DFT results

formula & space group & case & functional & remark & result & measured \\
\hline
α-nitrogen (N) & - & at 4 GPa & HSE06+D3 & - & calculated smallest direct gap 8.957 eV & N2 (Pa-3): optical gap = 8.5 eV (film, 6 K, VUV absorption) \\
AsRhF$_{6}$ & R$\bar{3}$ & - & WC & - & calculated smallest direct gap 1.365 eV & - \\
MgZn$_{2}$PBr$_{3}$ & Pm & - & evGW@r2SCAN & - & calculated smallest direct gap 4.000 eV & - \\
Cd3HgZn2S6 & P3m1 & - & LC-ωPBE & - & calculated smallest direct gap 6.726 eV & - \\
C6H8O2 & C2/c & at 4 GPa & PBEsol+D3 & - & calculated smallest direct gap 2.462 eV & - \\
Ba$_{2}$ZnAsSb & Cmc2$_{1}$ & on the lattice of Sr2ZnAsSb & N12-SX & - & calculated smallest direct gap 1.063 eV & - \\
ordered Mg$_{0.5}$Zn$_{0.5}$RbF$_{3}$ & Fm$\bar{3}$m & - & hybrid DFT (HSE06) & - & calculated smallest direct gap 8.045 eV & - \\
KInO$_{2}$ & R$\bar{3}$m & - & B3LYP & - & calculated smallest direct gap 4.000 eV & - \\
potassium cyanide (KCN) & R3m & at 20 GPa & hybrid DFT (HSE06) & - & calculated smallest direct gap 6.912 eV; hole effective mass (harmonic mean over directions) 2.515 mₑ & - \\
ordered In$_{0.5}$Ga$_{0.5}$S$_{0.25}$Se$_{0.75}$ & Pm & -3% biaxial strain in the (001) plane, other dimensions held & HSE06+D3(BJ) & - & calculated smallest direct gap 1.758 eV; strain-induced change in total energy 17.20 meV/atom; mean in-plane stress σ$_{∥}$ (positive = tensile) -3.910 GPa & - \\
MgAg$_{2}$SnTe$_{4}$ & I$\bar{4}$ & - & HISS & - & calculated smallest direct gap 1.368 eV & - \\
CaYLiS3 & C2/m & - & hybrid DFT (HSE06) & - & calculated smallest direct gap 2.722 eV & - \\
C$_{4}$Cl$_{2}$F$_{6}$Te & C2/c & - & HSE06+D3(BJ) & - & calculated smallest direct gap 4.227 eV; hole effective mass (harmonic mean over directions) 2.345 mₑ & - \\
Li$_{6}$YLuAs$_{4}$ & C2/m & +3% biaxial strain in the (100) plane, other dimensions held & DFT (r2SCAN) & - & calculated smallest direct gap 0.523 eV & - \\
ordered Cd$_{0.6}$Zn$_{0.4}$Se$_{0.2}$Te$_{0.8}$(100) slab & I$\bar{4}$m2 & 6.6 Å film & DFT-PBEsol & - & calculated smallest direct gap 1.163 eV & - \\
Ba3Sc2Bi4 & C2/m & - & HSEsol & - & calculated smallest direct gap 0.991 eV & - \\
Sr2ZrHfO6 & C2/m & - & hybrid DFT (HSE06) & - & calculated smallest direct gap 5.508 eV & - \\
NaBeAs & P$\bar{6}$m2 & - & hybrid DFT (HSE06) & - & calculated smallest direct gap 1.922 eV & - \\
AlB4N5 & I-4 & at 8 GPa & PBEsol+D3 & - & calculated smallest direct gap 4.534 eV & - \\
AuH4WNS4 & I-4 & - & HSE06+D3(BJ) & - & calculated smallest direct gap 2.553 eV & - \\
C$_{7}$H$_{7}$ClO$_{4}$ & P$\bar{1}$ & +3% biaxial strain in the (010) plane & rVV10 & - & calculated smallest direct gap 2.712 eV & - \\
ordered GaP$_{0.2}$As$_{0.8}$ & I$\bar{4}$m2 & on the lattice of In5PAs4 & r2SCANh & doubtful: the k-mesh, or the interpolation on it, may be too coarse & calculated smallest direct gap 0.221 eV & GaP0.2As0.8 (alloy, F-43m): band gap = 1.67 eV (polycrystal, 1e+17 carriers per cm³, 300 K, direct, electroreflectance) \\
SrPbSe2 & R-3m & - & hybrid DFT (HSE06) & - & calculated smallest direct gap 2.138 eV; hole effective mass (harmonic mean over directions) 0.355 mₑ & - \\
Bi2Ti4O11 & C2/m & - & HSE12 & - & calculated smallest direct gap 4.466 eV & - \\